Computed values

Task: estimate the AM05 result for a neutral Pd-site vacancy (V_Pd) (site 2 of 5) in ZrPd14In (P4/mmm, tetragonal) (32 atoms per supercell).
Answer: electronic density of states near the Fermi level (within about 0.4 eV) 1.072 states/eV per atom

Task: estimate the r2SCAN+rVV10 result for TlInZrCl6 (P-31c, trigonal).
Answer: mean atomic volume 31.4 A^3/atom

Task: estimate the r²SCAN result for Ba2RhTiO6 (Fm-3m, cubic).
Answer: reflectance dip wavelength 400 nm and dip reflectivity R_dip 26 %

Task: estimate the r²SCAN result for Sc4BSe3 (Cmmm).
Answer: ρλ along the worst axis 28.4 ×10⁻¹⁶ Ω m²

Task: estimate the r2SCAN+rVV10 result for C4H6Ag2F6O7S2 (P-1, triclinic).
Answer: E above hull 255 meV per atom, cohesive energy of the solid 4.10 eV per atom and density ρ 3.10 g/cm³

Q: What does r2SCAN+rVV10 give for AgTiTe3 (P21/m, monoclinic)?
A: The interband contribution to ε_2 at 0.5 eV is 43, the interband contribution to ε_2 at 0.75 eV is 22, the interband contribution to ε_2 at 1 eV is 20, the interband contribution to ε_2 at 1.25 eV is 20, the interband contribution to ε_2 at 1.5 eV is 17 and the interband contribution to ε_2 at 2 eV is 9.5.

Task: estimate the HSE06 result for Cd7S2Se3Te2 (R3m, rhombohedral).
Answer: calculated electronic band gap 0.80 eV

Q: What does r2SCAN+U give for AgCu4F7 (Imm2, orthorhombic)?
A: The maximum spin moment within an atomic sphere is 0.75 μB and the ΔE (lowest non-altermagnetic order minus lowest altermagnetic order) is -29 meV per magnetic atom.

Task: estimate the r²SCAN result for HfPd7 (I4/mmm, tetragonal).
Answer: interband contribution to ε_2 at 0.5 eV 51, interband contribution to ε_2 at 0.75 eV 31, interband contribution to ε_2 at 1 eV 40, interband contribution to ε_2 at 1.25 eV 34, interband contribution to ε_2 at 1.5 eV 32 and interband contribution to ε_2 at 2 eV 28

Task: estimate the r²SCAN result for SrMnSbF (P4/nmm, tetragonal) (at 300 kelvin).
Answer: lattice thermal conductivity κ_L 3.9 W/m-K, lattice thermal conductivity κ_l in the absence of isotopic disorder 3.9 W/m-K, κ_lat (grain size 100 nm) 2.7 W/m-K, lattice thermal diffusivity (D_lat) 2.2 mm²/s, constant-volume heat capacity 1.78 MJ/(m³ K) and heat-capacity-weighted anharmonic linewidth-to-frequency ratio in percent 1.8

Task: estimate the r²SCAN result for ScCo4Sb2 (P42/mnm, tetragonal).
Answer: magnitude of C_Q(Co) 24.5 MHz, highest nuclear quadrupole resonance frequency of cobalt 4.97 MHz, Sb-site V_zz 7.99 ×10²¹ V/m², asymmetry parameter η of the Sb EFG tensor 0.07, magnitude of C_Q(Sb) 105 MHz and highest nuclear quadrupole resonance frequency of antimony 31.4 MHz

Task: estimate the r2SCAN+rVV10 result for La3CuN (P4/mbm, tetragonal).
Answer: per-atom electron population of the occupied La(5d) states 2.0, occupied La 5d band center relative to the Fermi level -1.63 eV, per-atom electron population of the occupied La(4f) states 0.2, occupied La 4f band center relative to the Fermi level -1.97 eV, per-atom electron population of the occupied Cu(3d) states 9.7 and occupied Cu 3d band center relative to the Fermi level -2.77 eV

Task: estimate the r2SCAN+rVV10 result for Sb2SiTe4 (R-3m, rhombohedral).
Answer: ΔE_f -0.02 eV per atom

Task: estimate the r²SCAN result for LaAg2InF8 (P2/m, monoclinic) (remark: has imaginary modes).
Answer: high-frequency relative permittivity 2.68, index of refraction (n) 1.64, birefringence δ 0.008, normal-incidence reflectivity from ε_∞ 0.058, electronic polarizability 15.1 Å³ per formula unit and maximum polar LO phonon wavenumber 434 cm⁻¹

Q: What does r²SCAN give for TiCoCuGa (F-43m)?
A: The paramagnetic Curie temperature θ_p is -258 K and the magnon bandwidth is 141 meV.

Task: estimate the r2SCAN+rVV10 result for Sn4Te5(01-11) (P-3m1, trigonal) (top layer a half-occupied layer of Te, then Te and Sn).
Answer: surface energy 0.44 J/m^2

Task: estimate the HSE06 result for K3OBr (P4/mbm, tetragonal).
Answer: calculated smallest direct gap 2.22 eV and calculated band gap with SOC 2.21 eV

Task: estimate the HSE06 + SOC result for holes in the valence band of norsethite BaMg(CO3)2 (R-3c, rhombohedral).
Answer: S (900 K, doping 1e+18 cm⁻³) 769 μV K⁻¹, S (900 K, doping 1e+19 cm⁻³) 571 μV K⁻¹, S (900 K, doping 1e+20 cm⁻³) 374 μV K⁻¹ and S (900 K, doping 1e+21 cm⁻³) 186 μV K⁻¹

Q: What does GGA-PBEsol give for PbV2O6 (C2/m)?
A: The frequency of the lowest Γ-point optical mode (negative values denote imaginary frequencies) is 59.99 cm⁻¹.

Q: What does r²SCAN give for YNi4ZnAl2 (R-3m)?
A: The Y-site V_zz is -4.42 ×10²¹ V/m², the asymmetry parameter η of the Y EFG tensor is 0.00, the Zn-site V_zz is -0.29 ×10²¹ V/m², the asymmetry parameter η of the Zn EFG tensor is 0.00, the magnitude of C_Q(Zn) is 0.847 MHz and the highest nuclear quadrupole resonance frequency of zinc is 0.254 MHz.

Task: estimate the r2SCAN+rVV10 result for Sr6NiRh (C2/m, monoclinic).
Answer: elastic stiffness C11 38.6 GPa, elastic stiffness C12 8.7 GPa, elastic stiffness C13 12.4 GPa, elastic stiffness C22 26.4 GPa, elastic stiffness C23 8.3 GPa and elastic stiffness C33 35.7 GPa

Q: What does r²SCAN give for CaNb(BO3)2 (R-3, rhombohedral)?
A: The electron effective mass is 11.00 mₑ.

Q: What does r2SCAN+rVV10 and r2SCAN give for Sr2ZnAsP (Cmc21, orthorhombic) (remark: signs depend on the cell's orientation)?
A: The piezoelectric charge constant (d15) is -2.6 pC/N, the piezoelectric charge constant (d24) is -25.6 pC/N, the piezoelectric charge constant (d31) is 12.0 pC/N, the piezoelectric charge constant (d32) is -82.5 pC/N and the piezoelectric charge constant (d33) is 62.7 pC/N.

Task: estimate the RPA, on RPBE's structures result for the (100) surface of Y4InTe3 (Pm-3m) (sites: 1).
Answer: hydrogen adsorption energy in the random phase approximation 0.00 eV

Q: What does HSE06 give for MgNi2Al(1 1 0) (Fm-3m, cubic) (film 10.3 angstroms in thickness) (remark: doubtful: it includes the strain energy of another functional's geometry)?
A: The surface energy is 1.41 J/m^2.

Q: What does r²SCAN give for Sc4CoPt2Zn (R-3m, rhombohedral)?
A: The density of states at the Fermi energy including spin-orbit interaction is 0.39 per eV per atom and the cohesive energy E_c including the spin-orbit interaction is 4.92 eV per atom.

Q: What does r2SCAN+rVV10 give for BiGa2O5 (P4/nmm, tetragonal)?
A: The ΔE_f is -1.50 eV per atom.

Task: estimate the r²SCAN result for the 121Sb Mössbauer spectrum of IrSbAs (P21/c).
Answer: Sb isomer shift relative to InSb 0.17 mm/s, electric quadrupole interaction parameter eQV_zz for antimony 9.72 mm/s, Sb-site V_zz -22.2 ×10²¹ V/m² and asymmetry parameter η of the Sb EFG tensor 0.51

Task: estimate the r2SCAN+rVV10 result for Rb2SeS (Cmcm).
Answer: m_e* along b 0.41 mₑ, electron m* (∥ a) 0.83 mₑ and electron effective mass along the c axis 1.2 mₑ

Task: estimate the r²SCAN result for Mg2Er (P63/mmc, hexagonal).
Answer: mean atomic volume 25.9 A^3/atom
As measured, it has a volume of 25.20 Å³/atom (diffraction).

Q: What does r²SCAN give for Sr2Ru3O10 (P-1, triclinic)?
A: The Sr-site V_zz is -7.84 ×10²¹ V/m², the asymmetry parameter η of the Sr EFG tensor is 0.86, the magnitude of C_Q(Sr) is 57.8 MHz and the highest nuclear quadrupole resonance frequency of strontium is 9.04 MHz.

Q: What does rev-vdW-DF2 give for CrPt3Se8 (C2/m, monoclinic)?
A: The net spin moment is 0.23 μ_B/atom.